formula & space group & case & theory & remark & result & experiment \\
\hline
Sc$_4$Sb$_3$Se (201) surface & Cmmm, No. 65 & - & r2SCAN & - & adsorption energy of whole NH3 in r2SCAN -1.05 eV & - \\
K$_4$NaCuO$_2$Se & P4/mmm, No. 123 & - & r2SCAN+rVV10 & - & energy above hull 32 meV/atom; cohesive energy 3.16 eV/atom; density 2.57 g/cm³ & - \\
Na$_3$In$_2$GaO$_6$ & P$\bar{3}$1m, No. 162 & +1% strain applied along the [0001] axis & r2SCAN & - & energy relative to the unstrained cell 0.820 meV/atom; uniaxial stress, positive in tension 2.187 GPa & - \\
amorphous As–Sb–Te–Se (22 at.% As, 22 at.% Sb, 32 at.% Te and 24 at.% Se) & - & - & r2SCAN+rVV10 & a learned potential made the glass & harmonic heat capacity (100 K) 0.189 J/(g K); harmonic heat capacity (150 K) 0.215 J/(g K); harmonic heat capacity (200 K) 0.226 J/(g K); harmonic heat capacity (250 K) 0.231 J/(g K); harmonic heat capacity (300 K) 0.234 J/(g K); harmonic heat capacity (400 K) 0.238 J/(g K) & - \\
CuSiAsS & R3m, No. 160 & - & r2SCAN & - & mean electron effective mass 0.28 electron masses & - \\
Ba$_9$Zn$_4$N & I4/m, No. 87 & - & r2SCAN & - & elastic constant (C16) -0.9 GPa & - \\
CuGa$_5$S$_8$ & P$\bar{4}$2m, No. 111 & holes & r2SCAN with spin–orbit coupling & - & highest power factor over relaxation time (300 K) 16 ×10¹⁰ W/(m K² s); highest power factor over relaxation time (600 K) 29 ×10¹⁰ W/(m K² s); highest power factor over relaxation time (900 K) 32 ×10¹⁰ W/(m K² s) & - \\
a-Al$_2$O$_3$ with a crystalline Ta$_3$ZrN$_4$ overlayer, interfacial oxygen 7 nm⁻² & - & - & r2SCAN with HSE06 band edges & a learned potential made the glass; doubtful & hole barrier 3.396 eV & - \\
C$_{10}$H$_{16}$CdN$_6$NiO$_2$ & C2/c, No. 15 & - & r2SCAN+rVV10 & - & elastic constant (C46) 2.0 GPa & - \\
Ni$_2$PtAl & I$\bar{4}$m2, No. 119 & - & r2SCAN with spin–orbit coupling & - & orbital moments (spins along c, Pt) 0.050 μB; orbital moments (spins along a, Pt) 0.032 μB & - \\
amorphous Zn$_{0.67}$Ga$_{0.33}$O$_x$ & - & - & r2SCAN+rVV10 & a learned potential made the glass & harmonic heat capacity (100 K) 0.229 J/(g K); harmonic heat capacity (150 K) 0.326 J/(g K); harmonic heat capacity (200 K) 0.400 J/(g K); harmonic heat capacity (250 K) 0.455 J/(g K); harmonic heat capacity (300 K) 0.494 J/(g K); harmonic heat capacity (400 K) 0.544 J/(g K) & - \\
Y6WO12 & R-3 & (11-20) surface, ending in Y over O, from the bulk band edges & r2SCAN & - & surface ionization energy 4.32 eV & - \\
β-Ga2O3 & C2/m & Cl on O's site next to Si on Ga's site & HSE06 & at or just beyond a band edge in HSE06 & transition level above valence band (+2/0) 4.39 eV; transition level below conduction band (+2/0) -0.21 eV & - \\
AuAlS2 & P2/c & +2.25% uniaxial strain along [001] & WC & - & volume 18.8 Å³ per atom & - \\
Ca$_2$ZnSbN & P4/mmm, No. 123 & electrons in the conduction band & HSE06 with spin–orbit coupling & - & Seebeck coefficient at 600 K (doping 1e+18 per cm³) 25 μV/K; Seebeck coefficient at 600 K (doping 1e+19 per cm³) 24 μV/K; Seebeck coefficient at 600 K (doping 1e+20 per cm³) 18 μV/K; Seebeck coefficient at 600 K (doping 1e+21 per cm³) -38 μV/K & - \\
HfZr2CN2 & I4mm & - & r2SCAN+SOC & - & density of states within about 0.2 eV of the Fermi level 0.250 states/eV per atom & - \\
RuNi$_3$Si$_4$ & R3, No. 146 & neutral V$_{Si}$ defect (next to 6 Ni, 1 Ru and 6 Si), 32-atom supercell, referenced to the pure elements & PBEsol & - & formation energy 0.64 eV & - \\
Cu2CdGeTe3Se & Cm & - & r2SCAN+rVV10 & - & bulk modulus 57 GPa & - \\
CsAgCl$_3$ & I4/mmm, No. 139 & - & HSE06 with spin–orbit coupling & - & undoped Seebeck coefficient (300 K) -5 μV/K; undoped Seebeck coefficient (600 K) -10 μV/K; undoped Seebeck coefficient (900 K) -11 μV/K & - \\
Cu$_2$B$_2$STe$_2$Se & C2, No. 5 & - & PBEsol & without LO-TO splitting & highest zone-center phonon frequency 600 cm⁻¹ & - \\
Ti$_3$AlO (110) surface & Cmcm, No. 63 & film 8.7 angstroms in thickness & r2SCAN & - & surface energy 2.22 J/m² & - \\
MnTa4C2S4 & P2/m & - & r2SCAN & - & elastic constant (C44) 58.2 GPa; elastic constant (C55) 63.6 GPa; elastic constant (C66) 98.9 GPa; elastic constant (C15) 4.1 GPa; elastic constant (C25) -6.1 GPa; elastic constant (C35) -6.0 GPa & - \\
Ti$_4$Co & I4/m, No. 87 & - & r2SCAN & metallic, and in good metals electrons carry most of the heat & bulk over shear modulus 2.35; longitudinal sound speed 5.98 km/s; transverse sound speed 3.11 km/s; mean sound speed 3.49 km/s; Debye temperature 416 K; minimum lattice thermal conductivity 1.1 W/(m K) & - \\
TiS (titanium monosulfide) & I4$_1$md, No. 109 & - & GFN1-xTB (tight binding) & - & volume 15.7 Å³ per atom & TiS (R-3m): volume = 14.86 Å³/atom (diffraction) \\